First-principles data

V2Cr4Si5 (Ibam) was studied in r²SCAN, where its calculated bandgap energy equals 0.00 eV.
CaNa2Ge (Pmmn) was studied in HSE06, where its calculated bandgap energy equals 0.14 eV.
AuNa5P2 (P63/mmc) was studied in HSE06, where its calculated bandgap energy equals 1.00 eV.
Sc2TeSe (P-6m2) (+3% [0001] uniaxial strain) was studied in HSE06, where its calculated bandgap energy equals 0.00 eV.
CrNi6In (P4/mmm) was studied in r²SCAN, where its calculated bandgap energy equals 0.00 eV.
SiCl3 (R-3) (at 0.5 GPa) was studied in rev-vdW-DF2, where its calculated bandgap energy equals 4.91 eV.
Within GW (G0W0@r²SCAN), Ta2SrBa3O9 (P-3m1) is found to have a calculated bandgap energy of 5.56 eV.
LaCuCmO4 (I4mm) was studied in HSE06, where its calculated bandgap energy equals 1.74 eV.
Within r²SCANh, Ti7ZrHg6Ba2O24 (R3) is found to have a calculated bandgap energy of 3.42 eV.
SnW2S3Se3 (Cm) (biaxially strained by +0.8% in the (001) plane) was studied in r²SCAN+D3(BJ), where its calculated bandgap energy equals 0.41 eV.
19H-SiC was studied in GW (G0W0@r²SCAN), where its calculated bandgap energy equals 3.24 eV. Experimentally, SiC (phase not stated) has a band gap of 2.3 eV (298 K, one of two polymorphs).
Pd6VTiSc4 (C2/m) was studied in rMS-RPBEl, where its calculated bandgap energy equals 0.00 eV.
Within r²SCAN, Sr4Ba3 (C2/m) is found to have a calculated bandgap energy of 0.00 eV.
Within HSE06, Sc2Pt2GeSi3 (Cm) is found to have a calculated bandgap energy of 0.00 eV.
In3DyMg2 (Cmmm) was studied in PBEsol, where its calculated bandgap energy equals 0.00 eV.
MoWS4 (Pmma) was studied in HSE06+D3, where its calculated bandgap energy equals 1.21 eV. In the lab, MoWS4 (alloy, P63/mmc) shows a band gap of 1.4 eV (photoluminescence at ambient conditions).